Simulation summary

1. rubidium lead chromium chloride (Rb$_{3}$PbCr$_{2}$Cl$_{9}$) (C2): r²SCAN+U+rVV10 shifted to the HSE06 gap 589 nm refractive index along an indicatrix axis inclined at 25° to a 1.88, 589 nm refractive index for polarization 23° off the c-axis 1.98, RI at 589 nm (along b) 1.98
2. barium titanium sulfide (Ba$_{3}$Ti$_{2}$S$_{7}$) (I4/mmm): r²SCAN shifted to the HSE06 gap refractive index at 589 nm (E ⊥ c) 3.93, c-axis refractive index at 589 nm 3.84
3. gallium aluminum telluride (GaAl$_{2}$Te$_{3}$) (C2/m): r²SCAN+rVV10 shifted to the HSE06 gap 589 nm refractive index along an indicatrix axis inclined at 32° to a 3.03, RI at 589 nm (along b) 3.17, 589 nm refractive index for polarization 50° off the c-axis 3.30
4. Tl2YAcS4 (P2/m): r²SCAN+rVV10 shifted to the HSE06 gap RI at 589 nm (along b) 2.67, index of refraction for a-polarized light (589 nm) 2.67, RI (λ = 589 nm, ⊥ ab plane) 2.73
5. CoN2OSr3 (P4/mmm): r²SCAN shifted to the HSE06 gap refractive index at 589 nm (E ⊥ c) 2.36, c-axis refractive index at 589 nm 2.54
6. Zn$_{2}$SnSiN$_{4}$ (Pmn2$_{1}$): r²SCAN shifted to the HSE06 gap index of refraction for a-polarized light (589 nm) 2.36, RI at 589 nm (along b) 2.32, c-axis refractive index at 589 nm 2.37
7. CaNbO$_{2}$N (P2$_{1}$/c): r²SCAN shifted to the HSE06 gap RI (λ = 589 nm, ⊥ ab plane) 2.55, index of refraction for a-polarized light (589 nm) 3.33, RI at 589 nm (along b) 3.40
8. C16H12NiO12 (P-1): r²SCAN+rVV10 shifted to the HSE06 gap 589 nm refractive index along an indicatrix axis inclined at 45° to a 1.53, principal refractive index at 589 nm (22° from b) 1.96, 589 nm refractive index for polarization 40° off the c-axis 2.11
9. cesium chloride (CsCl$_{2}$) (I4/mmm): r²SCAN+rVV10 shifted to the HSE06 gap refractive index at 589 nm (E ⊥ c) 1.58, c-axis refractive index at 589 nm 2.88
10. PbTeF$_{6}$ (P2$_{1}$/c): r²SCAN shifted to the HSE06 gap 589 nm refractive index for polarization 32° off the c-axis 1.71, RI at 589 nm (along b) 1.76, 589 nm refractive index along an indicatrix axis inclined at 44° to a 1.78
11. GaPO$_{4}$ (I$\bar{4}$): r²SCAN shifted to the HSE06 gap refractive index at 589 nm (E ⊥ c) 1.54, c-axis refractive index at 589 nm 1.53 [experiment: GaPO4 (P3121): refractive index = 1.599 (single crystal, in the basal plane), refractive index = 1.611 (single crystal, along c)]
12. K3LiCe3S8 (R-3m): r²SCAN+rVV10 shifted to the HSE06 gap refractive index at 589 nm (E ⊥ c) 3.14, c-axis refractive index at 589 nm 2.37